Computed values

cadmium diphosphide (CdP2) in I4122
functional: r2SCAN
frequency ω of the strongest infrared-active mode: 156 1/cm
band strength A of the most intense IR absorption: 142 km/mol
combined IR intensity of all vibrational modes: 427 km/mol
highest polar longitudinal optical phonon frequency: 433 1/cm

C4H5EuN2O7S in P21/c
functional: r2SCAN+rVV10
modulus of elasticity in shear: 17.4 GPa
E-modulus: 45.0 GPa
Poisson's ratio: 0.30
calculated density: 2.99 g cm⁻³
bulk modulus −V(∂P/∂V): 35.3 GPa
elastic anisotropy (universal index): 2.8

R-3c Ni3C(01-12) on Pnna BiNbO4(110)
functional: r2SCAN+rVV10 with HSE06 band edges
remark: this method failed a lab check: a barrier's change between two metals on one substrate
n-type SBH: 1.24 eV
p-type SBH: 2.91 eV

K2MgCl4 in I4/mmm, (001) surface, outermost layer Cl, subsurface K, from the bulk band edges
functional: HSE06
surface electron affinity (EA): 0.77 eV

PuIn in P4/mmm
functional: r2SCAN
shortest In–In bond length: 3.26 Å
shortest Pu–Pu bond length: 3.26 Å

BaGe2I6 in R-3m
functional: rVV10
average volume per atom: 40.6 Å3/atom

Ag in Fm-3m
functional: optB86b-vdW
bulk modulus B: 107 GPa
experiment: bulk modulus 103.6 GPa (fcc, 298 K)

NbW2Mo5 in I4/mmm, neutral W vacancy, 32-atom cell
functional: r2SCAN+D3(BJ)
near-Fermi-level density of states (DOS, window half-width ≈ 0.4 eV): 0.577 states/eV per atom

BaEuMgSb2 in Cmc21
functional: r2SCAN+rVV10
g(EF): 0.095 per eV per atom

MgHg2ZnS4 in R3m, (11-20) surface, 6.0 Å film
functional: HSE06
γ_surf: 0.36 J m-2

Ba3Ge4 in Immm, (010) surface, 5.0-Å-thick slab
functional: r2SCAN
near-Fermi-level density of states (DOS, window half-width ≈ 0.2 eV): 0.735 states/eV per atom

tetragonal KN3 in I4/mcm
functional: PET-MAD-S 1.6 (machine-learned potential)
average volume per atom: 16.4 Å3/atom
experiment: volume 16.62 Å³/atom (diffraction)

Zr3Al5 in Cmcm
functional: r2SCAN
elastic modulus c11: 209 GPa
elastic modulus c12: 60.7 GPa
elastic modulus c13: 70.8 GPa
elastic modulus c22: 218 GPa
elastic modulus c23: 58.2 GPa
elastic modulus c33: 204 GPa

iron pyroborate (Fe2B2O5) in P-1
functional: r2SCAN+U
average volume per atom: 10.1 Å3/atom

CuInO(PO4) in Pnma
functional: r2SCAN
magnetic moment: 0.00 μB/atom

Ag2NiAlF7 in Imma
functional: r2SCAN+U
m*_DOS (electrons): 0.56 mₑ
effective density of states in the conduction band at 300 K: 1.1e+19 per cm³
energy separation to the next conduction band of the same spin: 1.91 eV
mh*: 21 mₑ
density of states effective mass of holes: 16 mₑ
effective valence band density of states (300 K): 1.6e+21 per cm³

CaAg2C2O6 in P-3
functional: DSH
calculated E_gap: 5.81 eV

YBi(AsO4)2 in I-4m2, (110) surface, outermost layer 2 O, subsurface YAs, from the bulk band edges
functional: r2SCAN
surface ionization potential (IP): 7.41 eV

In2TeSe4 in I4/m, Te-site Ni (NiTe)
functional: r2SCAN+rVV10 with HSE06 band edges
remark: further charges may be stable
ZPL for capture of a valence-band hole (initial charge state -1): 1.60 eV
structural relaxation energy after a defect of charge -1 captures a hole: 0.31 eV
average vibrational quantum for hole capture by a center of charge -1: 21 meV
Huang–Rhys factor (lower bound) for hole capture in the -1 charge state: 14.6
classical barrier for nonradiative hole capture in charge state -1: 1.36 eV
vertical emission energy for radiative hole capture by the -1 state: 1.29 eV

Ag2Ni2SbO6 in C2/m
functional: r2SCAN+U
g(EF): 0.31 per eV per atom

YPdAuSi2 in I-4m2
functional: PBEsol + SOC
electron-phonon coupling strength: 0.32
proportion of the total e-ph coupling strength λ carried by the three lowest-lying branches: 27 %
superconducting transition temperature: 0.00 K
Tc (anisotropic): 0.00 K
phonon-enhanced Sommerfeld coefficient: 4.9 mJ/(K² mol of formula units)
density of states at the Fermi level for both spins: 0.31 per eV per atom

Tc6Ru2H in Fm-3m
functional: Meep, on r2SCAN
extinction ratio of the wire grid at 193 nm: 14.3 dB
transmission of the wire grid at 193 nm: 35 %

film of rhombohedral KLaTe2(10-14) on tetragonal Cu2ZnGeSe4(101)
functional: r2SCAN+rVV10 with HSE06 band edges
valence band offset (film relative to the substrate): -0.456 eV
conduction band offset (film relative to the substrate): 0.707 eV

Ni2AsTe in P-6m2
functional: r2SCAN
plasma frequency ωp: 5.70 eV
Fermi velocity vF (rms): 5.72 ×10⁵ m/s
ρ0λ product: 9.24 ×10⁻¹⁶ Ω m²
minimum plasma frequency: 5.63 eV
ħω_p (max): 5.82 eV
ρλ product along the best axis: 8.72 ×10⁻¹⁶ Ω m²